With r²SCAN+rVV10, we obtain for Tl (0001)/W2B (101) a W_sep of 2.05 J m⁻², an adhesion work (no more than twice the surface energy of the metal) of 0.94 J m⁻², a contact angle of 0 degrees and an equilibrium interfacial distance d0 of 2.17 Å.
Calculations on HfZn5Zr4 (#123) (uniaxial strain ε = -0.8% along [100]) with DFT (r2SCAN) yield a lattice parameter c of 16.64 Å, a calculated density of 7.951 g cm⁻³, a mean nearest-neighbour distance of 2.862 Å, a smallest first-neighbour distance of zinc of 2.834 Å, a distance from Zn to its farthest first-shell neighbor of 3.372 Å and an average Poisson strain of 0.315 %.
Calculations on CrMn3O6 (#148) (at a temperature of 600 K) with r²SCAN+U yield a median mean free path Λ of thermal energy carriers of 28 nm, a median velocity of the phonons responsible for heat conduction of 4.1 km s⁻¹ and a median relaxation time of heat-carrying phonons of 4.6 ps.
Calculations on Cl12CuRb4Sb2 (#12) with r²SCAN+U+rVV10 yield a Cu–Cl nearest-neighbor distance of 2.34 Å, a Sb–Cl nearest-neighbor distance of 2.48 Å and a Rb–Cl nearest-neighbor distance of 3.45 Å.
With DFT (PBEsol), we obtain for AgCuCdGeSe4 (I-4) an E_f of -0.29 eV per atom.
Calculations on D-type erbium sesquisulfide (r²SCAN-relaxed geometry) with TASK (remark: 4f levels left out) yield a calculated bandgap energy of 2.56 eV. As measured, it has a band gap of 2.58 eV (monoclinic, single crystal).
With r²SCAN+rVV10, we obtain for LuMnRbS3 (#63) an energy above hull (E_hull) of 4 meV atom⁻¹, an energy of cohesion of 4.80 eV per atom and a calculated density of 4.59 g cm⁻³.
With hybrid DFT (HSE06), we obtain for Ac2HfN6P2 (#166) a calculated bandgap energy of 2.83 eV.
Calculations on Pd12PtAg3 (P4/mmm) with DFT (r2SCAN) yield a D(EF) with spin-orbit interaction of 1.07 per eV per atom.
With DD-r²SCANH with spin-orbit coupling, we obtain for Rb2TeI6 (Fm-3m) (on the r2SCAN+rVV10 structure) a calculated bandgap energy of 1.94 eV. As measured, Rb2TeI6 (P4/mnc) has an optical gap of 1.46 eV (300 K, diffuse reflectance).
Calculations on Br2CaI2In2 (#12) with r²SCAN+rVV10 yield an effective mass of electrons of 0.55 m0.
Calculations on P42/nmc HfO2(001) on C2/c BiVO4(010) with r²SCAN+rVV10 with HSE06 band edges yield a valence band step from BiVO4 to HfO2 of -0.993 eV and a conduction band step from BiVO4 to HfO2 of 2.17 eV.
With r²SCAN + spin-orbit coupling, we obtain for Co3NiSc4 (#123) a magnetic polarization J (spin only) of 0.13 T.
With DFT (r2SCAN), we obtain for Ni3Pt2Sc4 (#12) a volume-normalised absorption cross-section of a small spherical particle in water over 400–700 nm of 17 μm²/μm³ and a volume-normalised absorption cross-section of a small spherical particle in water over 700–1350 nm of 6.9 μm²/μm³.
With r²SCAN with HSE06 band edges, we obtain for a B vacancy defect in α-boron suboxide (site multiplicity 18, Wyckoff letter h, frac. coords 0.16 0.84 0.14) an emission FWHM at 300 K for hole capture in charge state -1 of 0.41 eV.
Calculations on C14H10N8S2 (#2) with r²SCAN+rVV10 yield an avg. Bader charge (C) of 0.16 e, an avg. Bader charge (H) of 0.08 e, an avg. Bader charge (N) of -0.44 e and an avg. Bader charge (S) of 0.23 e.